Calculated properties

r²SCAN+rVV10 run on TaI3Br2 (P-1) finished: cell volume per atom = 36 Å³/atom
PBEsol run on zinc-blende beryllium sulphide (No. 216), +1.6% [111] uniaxial strain finished: CBM effective mass = 0.36 m₀
r²SCAN run on orthorhombic Rb₂HgTe₂ (No. 72) finished: optical permittivity ε_opt = 4.99
GFN1-xTB (tight binding) run on BeTe (F-43m), -0.5% uniaxial strain along [111] finished: cell volume per atom = 21 Å³/atom
PBE+D3 run on Sb2Se3 (Pnma), sheet, 2 layers finished: cleavage energy E_cl = 0.4 J m-2
PBEsol run on orthorhombic Ba₂Ni₂O₅ (No. 43) finished: magnetization M = 0.0 μB per atom
r²SCAN+rVV10 run on orthorhombic CuZn(OH)₂F₂ (No. 43) finished: calculated density = 4.77 g/cm^3, energy above the convex hull of competing phases = 16 meV/atom, cohesive energy (E_coh) = 3.82 eV atom⁻¹
SevenNet-l3i5 (machine-learned potential) run on tetragonal Ca₃BN₃ (No. 123), (001) in-plane biaxial strain of -2.4% finished: minimum optical phonon frequency ω_min at the Γ point (imaginary modes negative) = 99.45 1/cm
r²SCAN run on tetragonal ThMnAsN (No. 129) finished: calculated density = 8.20 g/cm^3, energy above the convex hull of competing phases = -168 meV/atom, cohesive energy (E_coh) = 5.64 eV atom⁻¹
PBEsol run on MgHgS2 (P-4m2), -1% biaxial strain in the (001) plane finished: CBM effective mass = 0.14 m₀
optB88-vdW run on rhombohedral carbon (No. 166), 2D sheet, layer count 3 (remark: doubtful: the cell's symmetry or starting geometry may have kept it from a lower structure) finished: cleavage energy E_cl = 0.5 J m-2
PBE run on triclinic AgHgF₈ (No. 2) finished: cell volume per atom = 18 Å³/atom
HSE06 run on monoclinic KLiO (No. 15) finished: formation energy = -1.4 eV atom⁻¹
LDA run on trigonal Pt₂Cu₃ (No. 164) finished: cell volume per atom = 14 Å³/atom
r²SCAN, static, by perturbation theory run on rhombohedral TiSnO₃ (No. 160) finished: zero-frequency second-order non-linear optical coefficient d of the powder = 34.70 pm/V, largest static nonlinear optical coefficient d for parallel polarisations = 45.86 pm/V
r²SCAN run on tetragonal PrCo₄B₄ (No. 86) finished: formation energy = -0.4 eV atom⁻¹
r²SCAN run on cubic NaLiSiH₆ (1 1 0) surface (No. 216), 5.0 Å slab finished: surface ionisation energy = 5.2 eV
r²SCAN+rVV10 run on Cs2TeI2Cl4 (I4/mmm) finished: calculated density = 4.07 g/cm^3, energy above the convex hull of competing phases = 18 meV/atom, cohesive energy (E_coh) = 2.73 eV atom⁻¹
MS2 run on cubic BePd (No. 221), same cell size and shape as BeNi finished: density of states N(E) averaged over approximately E_F ± 0.2 eV = 0.240 states/eV per atom, mean carrier speed at the Fermi energy = 7.526 10⁵ m/s
r²SCAN run on tetragonal Pd₅SnSi (No. 123) finished: formation energy = -0.6 eV atom⁻¹
r²SCAN+rVV10 run on hexagonal ThPdPb (No. 189) finished: formation energy = -0.7 eV atom⁻¹
phonons alone in PBEsol, at 300 K run on C15 CaPd₂ (No. 227) finished: electron λ_mfp(300 K) = 8.2 nm
r²SCAN run on tetragonal Hf₅NiOs₄ (No. 123) finished: formation energy = -0.7 eV atom⁻¹
r²SCAN run on CuMo3Te4 (P-1) finished: √⟨v_F²⟩ = 1.77 10⁵ m/s
r²SCAN run on tetragonal Ta₂CrB₂ (No. 127) finished: cell volume per atom = 11 Å³/atom
r²SCAN+rVV10 run on monoclinic hafnium selenite (No. 14) finished: cell volume per atom = 16 Å³/atom
vdW-DF3-opt2 run on LuSeI (Pmmn) finished: sliding energy barrier = 5.13 meV Å⁻²
r²SCAN+D3 run on Ta3SI7 (P3m1) finished: layer exfoliation energy = 20.2 meV Å⁻², ionisation energy of a free-standing layer = 5.20 eV, net magnetic moment per unit area of a freestanding monolayer = 0 μB per nm², theoretical monolayer E_g,dir − E_g = 0.00 eV, theoretical E_g(monolayer) − E_g(bulk) = 0.17 eV
MACE-MPA-0 (machine-learned potential) run on tetragonal ordered Hf₀.₅Zr₀.₅C (No. 123) (remark: without LO-TO splitting) finished: top zone-centre optical mode = 575 1/cm
r²SCAN run on orthorhombic NaVTeO₆ (No. 74) finished: cell volume per atom = 14 Å³/atom
r²SCAN run on tetragonal caesium niobate (No. 99) finished: cell volume per atom = 18 Å³/atom; vs experiment: CsNbO3 (P21/c): volume = 18.67 Å³/atom (diffraction)
r²SCAN run on triclinic Na₂Ca(CO₃)₂ (No. 1) (remark: without LO-TO splitting) finished: top zone-centre optical mode = 1471 1/cm